{"compound": "monoclinic Li2TlAlSe2S2", "space_group": "C2, No. 5", "method": "r2SCAN0", "volume [Å³/atom]": 22.8}
{"compound": "A15 Cr3Ir", "system": "Ga replacing Ir (Ga_Ir), 1 in 8", "method": "DFT (r2SCAN)", "density of states within about 0.4 eV of the Fermi level [states/eV per atom]": 1.193}
{"compound": "InSiSe3 homobilayer", "method": "r2SCAN+rVV10", "remark": "this method failed a lab check: work of separation", "work of separation [J/m²]": 0.254}
{"compound": "tetragonal PrMo2Si2C", "space_group": "P4/mmm, No. 123", "method": "Meep, on r2SCAN", "wire grid's extinction ratio at 365 nm [dB]": 32.6, "wire grid's transmittance at 365 nm [%]": 65}
{"compound": "tetragonal Cd5OS4", "space_group": "I-4m2, No. 119", "method": "r2SCAN+rVV10", "net magnetic moment [μB/atom]": 0.00}
{"compound": "Hf8MnB18", "space_group": "R-3m", "method": "DFT (r2SCAN)", "largest atomic moment [μB]": 3.56, "magnetisation [T]": 0.16, "size of the spin polarisation at Fermi level [%]": 35, "lead of parallel spins over the best other order [meV per magnetic atom]": 52}
{"compound": "cubic AcRuGe3", "space_group": "Pm-3n, No. 223", "system": "(100) surface plane", "method": "DFT (r2SCAN)", "surface energy [J/m2]": 0.94}
{"compound": "orthorhombic Ba2Ag", "space_group": "Pnma, No. 62", "method": "r2SCAN+rVV10", "mean Bader basin volume (Ba) [Å³]": 48.7, "mean Bader basin volume (Ag) [Å³]": 38.3}
{"compound": "hexagonal SrSn2", "space_group": "P63mc, No. 186", "method": "DFT (r2SCAN)", "nearest neighbours (Sn–Sn) [Å]": 2.92, "nearest neighbours (Sr–Sn) [Å]": 3.34}
{"compound": "monoclinic CuGaTeSe", "space_group": "Cc, No. 9", "system": "p-type carriers", "method": "HSE06 + spin-orbit coupling", "highest power factor over relaxation time (300 K) [×10¹⁰ W/(m K² s)]": 5.9, "highest power factor over relaxation time (600 K) [×10¹⁰ W/(m K² s)]": 23, "highest power factor over relaxation time (900 K) [×10¹⁰ W/(m K² s)]": 45}
{"compound": "tetragonal Ti2Ga5Ge", "space_group": "P4/nmm, No. 129", "method": "DFT (r2SCAN)", "shear modulus [GPa]": 81, "Young's modulus [GPa]": 195}
{"compound": "orthorhombic CrO(PO4)", "space_group": "Pnma, No. 62", "method": "r2SCAN+U", "field gradient Vzz (Cr) [×10²¹ V/m²]": 11.5, "field gradient's asymmetry (Cr)": 0.22, "quadrupole coupling size (Cr) [MHz]": 41.7, "highest NQR line (Cr) [MHz]": 21.0, "field gradient Vzz (P) [×10²¹ V/m²]": -0.95, "field gradient's asymmetry (P)": 0.85}
{"compound": "YMgAuO3", "space_group": "R-3m", "method": "DFT (r2SCAN)", "net magnetic moment [μB/atom]": 0.00}
{"compound": "tetragonal ordered AlP0.25As0.5Sb0.25", "space_group": "I-42m, No. 121", "system": "+2% uniaxial strain along [100]", "method": "DFT (r2SCAN)", "lattice constant c [Å]": 11.39, "density [g/cm³]": 3.566, "mean distance to the nearest neighbour [Å]": 2.443, "shortest distance from P to its first shell of neighbours [Å]": 2.389, "longest distance from P to its first shell of neighbours [Å]": 2.389, "mean transverse strain [%]": -0.625}
{"compound": "a-In2O3", "system": "Si replacing O (Si_O), mean over sites", "method": "hybrid DFT (HSE06)", "remark": "this method missed its lab check; a learned potential made the glass; only 1 of 5 sites gave a value", "vertical level above valence band (charge -2 to -1) [eV]": 1.57, "vertical level below conduction band (charge -2 to -1) [eV]": 0.63}
{"compound": "PdGa5 on BAs(001)", "method": "r2SCAN with HSE06 band edges", "remark": "this method failed its lab check", "electron barrier [eV]": 1.39, "hole barrier [eV]": 0.37}
{"compound": "orthorhombic SrSnOSe", "space_group": "Pnma, No. 62", "method": "r2SCAN+rVV10", "exfoliation energy [meV/Å²]": 22.1, "exfoliation energy [meV/atom]": 82, "exfoliation energy without relaxing the layer [meV/Å²]": 29.1}
{"compound": "Rb2Ag2ZrSe4", "space_group": "C222", "method": "r2SCAN+rVV10", "energy above hull [meV/atom]": 0.0, "cohesive energy [eV/atom]": 3.88, "density [g/cm³]": 4.97}
{"compound": "tetragonal RhGa4", "space_group": "P-421c, No. 114", "method": "DFT (r2SCAN)", "lattice constant a [Å]": 4.950, "lattice constant c [Å]": 6.558, "density [g/cm³]": 7.889, "mean distance to the nearest neighbour [Å]": 2.538, "shortest distance between two atoms [Å]": 2.538}
{"compound": "tetragonal Ag4SnSb", "space_group": "P4/mmm, No. 123", "method": "DFT (r2SCAN)", "formation energy [eV/atom]": 0.11}
{"compound": "TlPuBr5", "space_group": "C2/c", "method": "r2SCAN+U", "sizes of spin moments (with spin-orbit coupling, Pu) [μB]": 3.83}
{"compound": "bismuthinite (Bi2S3)", "space_group": "Pnma", "method": "r2SCAN+rVV10", "formation energy [eV/atom]": -0.44, "experiment": "formation enthalpy = -143.1 kJ/mol (298 K, tabulated standard enthalpy of formation)"}
{"compound": "tetragonal NiRh8", "space_group": "I4/mmm, No. 139", "method": "DFT (r2SCAN)", "volume [Å³/atom]": 13.4}
{"compound": "rhombohedral CdSO3 (cadmium sulfite)", "space_group": "R-3, No. 148", "method": "hybrid DFT (HSE06)", "calculated band gap [eV]": 4.70}